DFT results

Compound & Symmetry & Case & experiment & Theory & Remark & Result \\
\hline
ordered Mg0.5Zn0.5Se & R-3m & - & - & PBEsol & - & bulk modulus B0 73 GPa \\
PbS2 & Pnnm & - & - & GW (G0W0 from HSE06) & - & median of the optical transition energies 5.008 eV \\
Ba4B2ON4 & Cmce & valence-band holes & - & HSE06+SOC & - & (PF/τ)_max (300 K) 14 ×10¹⁰ W/(m K² s); (PF/τ)_max (600 K) 21 ×10¹⁰ W/(m K² s); (PF/τ)_max (900 K) 26 ×10¹⁰ W/(m K² s) \\
Ag13Au3 & Amm2 & - & - & r2SCAN & - & volume per atom 17.3 Å³ per atom \\
Pd6P & P21/c & - & volume 14.72 Å³/atom (diffraction) & r2SCAN & - & volume per atom 15.0 Å³ per atom \\
LuGaF6 & R-3 & - & - & SevenNet-l3i5 (machine-learned potential) & - & volume per atom 15.8 Å³ per atom \\
Sr3MnO5 & I4/mcm & - & - & HSE06 & - & calculated min. direct gap 2.88 eV \\
zinc-blende BAs & - & Mo_i diffusion, q=+1, unpaired electrons: 1 & - & HSE06 & If the spin changes on the way, to 3 unpaired electrons, the barrier in r2SCAN could be as low as 3.10 eV; If the spin changes on the way, to 3 unpaired electrons, the barrier in HSE06 could be as low as 3.05 eV; this method missed its lab check & 3D migration barrier 3.38 eV \\
Sr2CuBi & Fm-3m & temperature: 300, carriers: electrons, doping: 19 & - & AMSET, without screening, in r²SCAN with spin-orbit coupling & - & μn at 300 K from AMSET 909 cm²/Vs; S (AMSET, ne = 10¹⁹ cm⁻³, T = 300 K) -302 μV/K \\
AcMgTlH & P4/nmm & - & - & r2SCAN & - & volume per atom 23.2 Å³ per atom \\
TlBa2NbO6 & R-3m & (01-12) surface & - & r2SCAN & - & surface energy σ 0.77 J/m^2 \\
Pb6(BAs4O16)(AsO4) & P-4 & - & - & HSE06 & - & calculated min. direct gap 4.54 eV; calculated energy gap including spin-orbit interaction 4.20 eV; calculated smallest same-k valence-to-conduction gap with SOC 4.28 eV \\
Hg3ZnSe3Te & Pm & - & - & Stillinger-Weber (force field) & - & wavenumber of the lowest-lying optical phonon at the Brillouin zone centre (negative if imaginary) 48.33 cm-1 \\
K2NaInAs2 & Ibam & - & - & r²SCAN+SOC & The undoped crystal's own electrons and holes change the coefficient by 10 μV/K or more up to 10¹⁸ per cm³ at 900 K, and the second set's often at heavier doping and lower temperature too. Those values hang on the gap, and on giving electrons and holes the same relaxation time. r2SCAN usually makes a gap too narrow. HSE06 gives these bands a gap of 1.37 eV & thermopower S (undoped, a direction, 900 K) -511 μV/K; Sb (undoped, 900 K) -701 μV/K; thermoelectric power of the undoped crystal parallel to the c axis at 900 K -578 μV/K \\
C10H6O2S2 & P21/c & - & - & r²SCAN+rVV10 shifted to the HSE06 gap & - & direct-transition absorption onset at α = 1 × 10⁴ cm⁻¹ 2.93 eV; calculated absorption edge offset above Eg 0.12 eV; direct-transition absorption onset at α = 10 × 10⁴ cm⁻¹ 2.95 eV; direct contribution to the absorption coefficient at 589 nm 0.00 per μm; maximum theoretical PV efficiency for a 0.5-micrometer-thick absorber (direct absorption only) 5.2 % \\
MgTiO3 & P-1 & at 300 K & MgTiO3 (R-3): thermal conductivity 7.53 W/(m K) (commercial dielectric ceramic grade) & r2SCAN & - & lattice thermal conductivity κL 13 W/m·K; kL (no isotope scattering) 13 W/m·K; lattice thermal conductivity including grain-boundary scattering (100 nm grains) 7.8 W/m·K; thermal diffusivity of the lattice 6.4 mm²/s; volumetric heat capacity at constant volume 2.10 MJ/(m³ K); heat-capacity-weighted mean anharmonic linewidth relative to frequency (%) 1.9 \\
ordered Ta0.5Nb0.5Mn & P4/mmm & - & - & r2SCAN & - & ρλ figure of merit along the worst transport axis 14.8 ×10⁻¹⁶ Ω m² \\
BaCaNiF7 & P21/c & - & - & r²SCAN+U & - & convex hull distance ΔE_hull 40 meV per atom; ρ_calc 4.42 g/cm3 \\
BiMg2InO6 & R3 & - & - & r2SCAN & signs depend on the cell's orientation & e11 -0.16 C/m2; e14 0.02 C/m2; e15 -0.08 C/m2; e22 -0.13 C/m2; e31 0.39 C/m2; e33 0.78 C/m2 \\
In2Ge2O7 & Fd-3m & - & - & r2SCAN & - & Ge 4p PDOS per atom integrated over occupied states 1.0; centre of gravity of the occupied Ge 4p states with respect to the top of the valence band -4.43 eV; O 2p PDOS per atom integrated over occupied states 5.0; centre of gravity of the occupied O 2p states with respect to the top of the valence band -2.68 eV \\
C32H26N2O4 & P-1 & - & - & r²SCAN+rVV10 & - & dNN(C–H) 1.08 Å; dNN(C–O) 1.22 Å; nearest-neighbour spacing d(C–C) 1.38 Å; dNN(C–N) 1.40 Å \\
LiAg2Cl6 & P21/c & - & - & r²SCAN+rVV10 & - & average net Bader charge per Li atom 0.91 e; average net Bader charge per Ag atom 0.90 e; average net Bader charge per Cl atom -0.45 e \\
C4H20MnN4O18V6 & P-1 & - & - & r²SCAN+U+rVV10 & - & convex hull distance ΔE_hull 110 meV per atom; ρ_calc 2.51 g/cm3 \\
BiMgMnO6 & P-1 & - & - & r2SCAN & - & elastic constant C45 -8.7 GPa; elastic constant C46 13.2 GPa; elastic constant C56 5.5 GPa \\